Calculated properties

crystal & symmetry & system & observed & functional & result \\
\hline
Cu3Au-type PtCu$_{3}$ & - & - & - & PET-OMAD-S (machine-learned potential) & min. optical phonon freq. at Γ (imag. as negative) 134.4 cm-1; average linear thermal expansion coefficient at 300 K 13.69 10⁻⁶/K; mode-averaged Grüneisen parameter at T = 300 K 2.372; heat capacity C$_{p}$ at 300 K 97.64 J/(mol K); standard entropy at 298.15 K 139.68 J/(mol K) \\
YGaN$_{2}$ & P3m1, #156 & - & - & PET-OMAD-S (machine-learned potential) & min. optical phonon freq. at Γ (imag. as negative) 117.7 cm-1; average linear thermal expansion coefficient at 300 K 4.220 10⁻⁶/K; basal-plane linear expansion coefficient α$_{⊥}$ at 300 K -0.166 10⁻⁶/K; linear thermal expansion coefficient parallel to the c axis at 300 K 12.99 10⁻⁶/K; mode-averaged Grüneisen parameter at T = 300 K 0.738; heat capacity C$_{p}$ at 300 K 78.76 J/(mol K) \\
millerite (NiS) & R3m & - & NiS (hexagonal NiAs-type, low-temperature phase, P63/mmc): band gap 0.15 eV (single crystal, optical reflectivity); NiS (nickel arsenide structure, P63/mmc): Sommerfeld coefficient 7.12 mJ/(mol K²) (metallic phase stabilised by non-stoichiometry) & PBEsol+DMFT at 600 K with a fixed double counting, paramagnetic & DMFT gap in the paramagnetic phase 0.0 eV; DMFT mass renormalization 1.3; γ$_{DMFT}$ per f.u. 3.5 mJ/(mol K²); highest DMFT-calculated instantaneous local moment along the quantization axis 1.08 Bohr magnetons; largest long-lived local moment along one axis in paramagnetic DMFT 0.1 Bohr magnetons \\
Cs$_{2}$Sr$_{2}$BiAs & P4mm, #99 & element: Sr & - & PBEsol, harmonic & top-to-bottom frequency ratio of the lowest-lying gap in the PBEsol phonon spectrum (1 when there is no gap) 1; PBEsol zero-point energy 14.1 meV/atom; S$_{vib}$ (298 K, PBEsol) 327.6 J/(mol K); constant-volume heat capacity at 298 K (PBEsol, harmonic approximation) 147.6 J/(mol K); PBEsol strontium phonon band center 105 cm-1; PBEsol rms displacement of Sr along one axis at 298 K 0.140 Å \\
Al$_{2}$PN & R3m, #160 & - & - & PET-OMAD-S (machine-learned potential) & min. optical phonon freq. at Γ (imag. as negative) 163.3 cm-1; average linear thermal expansion coefficient at 300 K 6.199 10⁻⁶/K; basal-plane linear expansion coefficient α$_{⊥}$ at 300 K 8.665 10⁻⁶/K; linear thermal expansion coefficient parallel to the c axis at 300 K 1.267 10⁻⁶/K; mode-averaged Grüneisen parameter at T = 300 K 1.003; heat capacity C$_{p}$ at 300 K 76.20 J/(mol K) \\
burnt lime (CaO) & - & at 8 GPa & CaO (Fm-3m) at ambient pressure: linear thermal expansion coefficient 13.12 10⁻⁶/K (298 to 1273 K), Grüneisen parameter 1.27, standard entropy 9.133 cal/(mol K) (single crystal, 298.15 K, adiabatic calorimetry); CaO (lime, Fm-3m) at ambient pressure: heat capacity 42.8 J/(mol K) (298 K) & DFT-PBEsol & average linear thermal expansion coefficient at 300 K 8.382 10⁻⁶/K; mode-averaged Grüneisen parameter at T = 300 K 1.417; heat capacity C$_{p}$ at 300 K 41.32 J/(mol K); standard entropy at 298.15 K 36.50 J/(mol K) \\
rutile germanium(IV) oxide (GeO2) & - & - & standard entropy 9.5 cal/(mol K) (tetragonal, 298 K) & PET-OMAD-S (machine-learned potential) & standard entropy at 298.15 K 43.35 J/(mol K) \\
NbRh & P4/mmm, #123 & - & - & PET-OMAD-S (machine-learned potential) & standard entropy at 298.15 K 69.54 J/(mol K) \\
In$_{2}$BPSb$_{2}$ & I$\bar{4}$m2, #119 & - & - & PET-OMAD-S (machine-learned potential) & min. optical phonon freq. at Γ (imag. as negative) 50.80 cm-1; heat capacity C$_{p}$ at 300 K 135.54 J/(mol K) \\
PdSiSe & P213 & - & - & PBEsol, harmonic, at constant volume & constant-volume heat capacity at 298 K (PBEsol, harmonic approximation) 67.5 J/(mol K) \\
HfSnS$_{4}$ & I$\bar{4}$, #82 & - & - & DFT-PBEsol & min. optical phonon freq. at Γ (imag. as negative) 62.98 cm-1; ε$_{∞}$ (isotropic average) 5.814; average linear thermal expansion coefficient at 300 K 23.64 10⁻⁶/K; mode-averaged Grüneisen parameter at T = 300 K 0.453; heat capacity C$_{p}$ at 300 K 137.22 J/(mol K); standard entropy at 298.15 K 218.82 J/(mol K) \\
dysprosium metaborate (DyB3O6) & P1, #1 & - & - & r2SCAN+rVV10, harmonic, at constant volume & C$_{v}$ (r2SCAN, harmonic, T = 298 K) 138 J/(mol K) \\